Computed values

formula	symmetry	lab value	method	result
Br3 K1 Ni1	Pnma	-	DFT-HSE06	max abs(m) in Ni atomic spheres 1.65 Bohr magnetons; max abs(m) in Br atomic spheres 0.13 Bohr magnetons
F12 K1 Li4 Pd3	Im-3	-	DFT-HSE06	max abs(m) in Pd atomic spheres 0.21 Bohr magnetons
Cl4 Li1 Pt1	C2/c	-	DFT-HSE06	max abs(m) in Pt atomic spheres 0.54 Bohr magnetons; max abs(m) in Cl atomic spheres 0.15 Bohr magnetons
Ir1 O6 Pd2	Pnnm	-	DFT-HSE06	max abs(m) in Ir atomic spheres 0.47 Bohr magnetons
Ni3 O8 P2	P2_1/c	-	DFT-HSE06	max abs(m) in Ni atomic spheres 1.72 Bohr magnetons
wolframite-type NiMoO4	-	NiMoO4 (C2/m): ordered moment 1.62 μB (for Ni, 1.5 K, neutron powder diffraction)	DFT-HSE06	max abs(m) in Ni atomic spheres 1.70 Bohr magnetons
Ag1 Cr1 F4 O1	P-1	-	DFT-HSE06	max abs(m) in Cr atomic spheres 1.83 Bohr magnetons; max abs(m) in Ag atomic spheres 0.59 Bohr magnetons; max abs(m) in O atomic spheres 0.41 Bohr magnetons
Na3Hg2F8	C2/m	-	DFT-HSE06	max abs(m) in Hg atomic spheres 0.16 Bohr magnetons; max abs(m) in F atomic spheres 0.10 Bohr magnetons
F6 Mg1 O2 V2	C2	-	DFT-HSE06	max abs(m) in V atomic spheres 0.77 Bohr magnetons; max abs(m) in O atomic spheres 0.12 Bohr magnetons
C8H20Cu4N2O18P4	P-1	-	DFT-HSE06	max abs(m) in Cu atomic spheres 0.81 Bohr magnetons
Mn2 O6 Te1	Pbcm	-	DFT-HSE06	max abs(m) in Mn atomic spheres 3.40 Bohr magnetons
Br4 Cl2 K2 W1	C2/m	-	DFT-HSE06	max abs(m) in W atomic spheres 1.21 Bohr magnetons